Calculated properties

HoThAsS (space group P4/mmm) by DFT-r2SCAN -> density 8.75 g/cm³, energy above competing phases 41 meV/atom, states at Fermi level 0.52 per eV per atom
Cs₂Zn₂Te₅ (cesium zinc telluride) (space group C2/m), element: Te by r2SCAN, with a core hole -> mean Te 3d5/2 binding energy with a core hole 572.28 eV, range of the Te 3d5/2 binding energies over the sites 1.32 eV
TiNF (titanium nitride fluoride) (space group I4₁md) by DFT-r2SCAN -> net moment 0.0 μB/atom
La₂NiIrC₄ (lanthanum nickel iridium carbide) (space group Pmm2) by r2SCAN+rVV10 -> volume 14 Å³/atom
Mg3P2 (space group P-3m1) by DFT-PBEsol -> mean electron mass 0.33 m_e
ScInGaN₃ (scandium indium gallium nitride) (space group P3m1) by PET-MAD-S 1.6 (machine-learned potential) -> energy of formation -0.8 eV/atom
CsYZnSe3 (space group Cmcm) by r2SCAN+rVV10 (remark: without LO-TO splitting) -> top optical phonon 239 cm-1
CdS (cadmium sulfide) (space group P6₃/mmc) by DFT (LDA) (remark: doubtful: it includes the strain energy of another functional's geometry) -> energy of formation -0.6 eV/atom; vs measured: CdS (P63mc): formation enthalpy = -161.9 kJ/mol (single crystal, 298 K)
Sc₂TiAlGe (scandium titanium aluminum germanide) (space group P4mm) by DFT-PBE -> density 4.16 g/cm³, cohesive energy 4.71 eV/atom, states at Fermi level 0.94 per eV per atom
PbGeO₄ (space group Cmmm), (010)-oriented surface, film 13.7 angstroms in thickness by SevenNet-0 (machine-learned potential) -> surface energy 0.6 J/m2
hexagonal hafnium diboride, 7.5 GPa by PET-MAD-S 1.6 (machine-learned potential) -> lowest optical phonon at the zone centre (negative if imaginary) 456.5 cm⁻¹
antifluorite potassium selenide by DFT-PBEsol -> volume 37 Å³/atom; vs measured: volume = 37.69 Å³/atom (diffraction)
alpha-zirconium nitride bromide, point defect V(Br)×, supercell size: 24 atoms by PBE+D3(BJ) (remark: doubtful: the moment doesn't fit the electron count, so bands are partly filled on this k-mesh) -> net spin moment of the cell 0.777 μB, largest spin moment on one atom 0.107 μB
zinc blende cadmium selenide, biaxially strained by +1.6% in the (111) plane by rSCAN -> mean electron mass 0.09 m_e; vs measured: CdSe (F-43m): electron mass = 0.119 m_e (film, doped, 10.5 nm, 4.2 K, cyclotron resonance)
W2MoReS8 (space group P3m1), at 4 GPa by DFT-PBE -> theoretical band gap 0.0 eV
K₂VO(P₂O₇) (space group P4bm) by r2SCAN+U -> energy of formation -2.6 eV/atom
UFeAs₂ (uranium iron arsenide) (space group P4/nmm) by DFT-r2SCAN -> net moment 0.0 μB/atom
AgCdScI₆ (silver cadmium scandium iodide) (space group P312) by DFT-HSE06 -> theoretical least direct gap 2.07 eV
Be2C (space group Fm-3m) by DFT-PBEsol -> bulk modulus 207 GPa
cassiterite (tin dioxide), biaxially strained by +0.75% in the (001) plane by DFT-PBEsol -> mean electron mass 0.18 m_e; vs measured: unstrained SnO2 (P42/mnm): electron mass = 0.3 m_e (density-of-states)
MgO (magnesium oxide) by DFT-PBE -> bulk modulus 150 GPa; vs measured: bulk modulus = 160 GPa (periclase, single crystal, 298 K, adiabatic)
Ta-Ru compound TaRu₃ (space group Pm3̄m) by DFT-PBEsol -> bulk modulus 306 GPa
CsCl-type MgY by DFT (LDA) -> density of states within about 0.2 eV of the Fermi level 1.214 states/eV per atom, mean Fermi velocity 2.940 10⁵ m/s, Drude plasma energy (mean over directions) 3.641 eV, resistivity times mean free path, ρλ (mean over directions) 12.00 10⁻¹⁶ Ω m²
Ba₄(O₂)Br₆ (space group P6₃mc) by r2SCAN+rVV10, from the elastic constants -> longitudinal sound speed of a polycrystal 3.05 km/s, shear sound speed of a polycrystal 1.49 km/s, Debye temperature from the elastic constants 158 K
Li2PdAl (space group F-43m) by DFT-r2SCAN -> density of states within about 0.2 eV of the Fermi level 0.348 states/eV per atom, mean Fermi velocity 8.997 10⁵ m/s
Ba₂La₂Mn₄O₁₁ (barium lanthanum manganese oxide) (space group I4/mmm), double counting: following, kelvin: 600 by PBEsol+DMFT at 600 K, paramagnetic -> gap of the paramagnet by DMFT 0.8 eV, paramagnet's largest lasting local moment along one axis by DMFT 3.9 μB, largest instantaneous local moment along one axis by DMFT 3.96 μB
beta-potassium bismuth sulfide by PET-OMAD-S (machine-learned potential) -> elastic constant C44 26.18 GPa, Poisson's ratio (Hill average) 0.245, longitudinal speed of sound in a polycrystal 3.849 km/s, transverse speed of sound in a polycrystal 2.236 km/s, elastic Debye temperature 247.5 K
BPS4 (space group I-4) by DFT-r2SCAN -> hole mass (harmonic mean over directions) 0.558 m_e
Fe₃O₄ (iron(II,III) oxide) (space group C2/m) by r2SCAN+U -> largest atomic moment 3.92 μB, magnetisation 0.77 T, lead of parallel spins over the best other order -152 meV per magnetic atom; vs measured: Fe3O4 (Fd-3m): ordered moment = 4 μB (powder, for Fe, 298 K, A (tetrahedral) site, room temperature uncertain); Fe3O4 (magnetite, Fd-3m): saturation magnetisation = 0.603 T (298 K)
BeZnS2 (space group P-4m2) by HSE06@PBE -> theoretical band gap 4.1 eV
RbGeAs (space group P6₃mc) by DFT-r2SCAN -> density 4.43 g/cm³, energy above competing phases 70 meV/atom, cohesive energy 2.86 eV/atom
PtGe2 (space group Pnnm), (110) surface by DFT-PBE -> surface energy 0.8 J/m2